HfNb2Au in P4/mmm; PBEsol; atomic volume 18.2 Å³ per atom
Y2MgCu9 in R-3m; r²SCAN; atomic volume 15.1 Å³ per atom
Ag2In2Te3Se in C2; r²SCANh; atomic volume 32.4 Å³ per atom
Sc2Ir3In in P-3m1; r²SCAN; atomic volume 16.5 Å³ per atom
InAl2Ga3Se5S in Cm; r²SCAN+D3(BJ); atomic volume 24.9 Å³ per atom
La2In3Sn in Cm; PBEsol; atomic volume 27.4 Å³ per atom
Ca3AuO in Pm-3m; r²SCAN; atomic volume 21.3 Å³ per atom
Cd2B2SiO7 in P-42_1m; r²SCAN; atomic volume 10.0 Å³ per atom
KIrF6 in R-3m; SevenNet-0 (machine-learned potential); atomic volume 16.1 Å³ per atom
MgMnFeS3 in P3m1; r²SCAN+rVV10; atomic volume 16.7 Å³ per atom
ZnTiF6 in R-3; LDA; atomic volume 11.9 Å³ per atom
Zn6SSeTe4 in P3m1; PBEsol; atomic volume 25.5 Å³ per atom
GaVF3 in Imma; r²SCAN+U; atomic volume 13.9 Å³ per atom
YbThGe2O7 in C2; r²SCAN; atomic volume 14.8 Å³ per atom
SrC2O2N2 in R3c; HSE06; atomic volume 12.5 Å³ per atom; vs expt.: volume = 12.28 Å³/atom (diffraction)
HfTiP in P-62m, +1% strain applied along the [11-20] axis; LAK; atomic volume 16.4 Å³ per atom
Pd2MnIn in Pmmm; r²SCAN; atomic volume 16.2 Å³ per atom
Co3IrGe4 in C2/m; HSE12s; atomic volume 13.6 Å³ per atom
CaLa2F8 in C2/m; r²SCAN; atomic volume 13.4 Å³ per atom
AcAlN2 in P2_12_12_1; r²SCAN; atomic volume 15.7 Å³ per atom
Fe7Pt6 in R-3m; r²SCAN; atomic volume 13.5 Å³ per atom
CaGeTe2 in P4/mmm; r²SCAN+rVV10; atomic volume 29.4 Å³ per atom
LuCuO2 in R-3m, (10-10) plane strained biaxially by +2%; PBEsol; atomic volume 14.6 Å³ per atom
Hf2Ir5Sn in Pbam; r²SCAN; atomic volume 16.1 Å³ per atom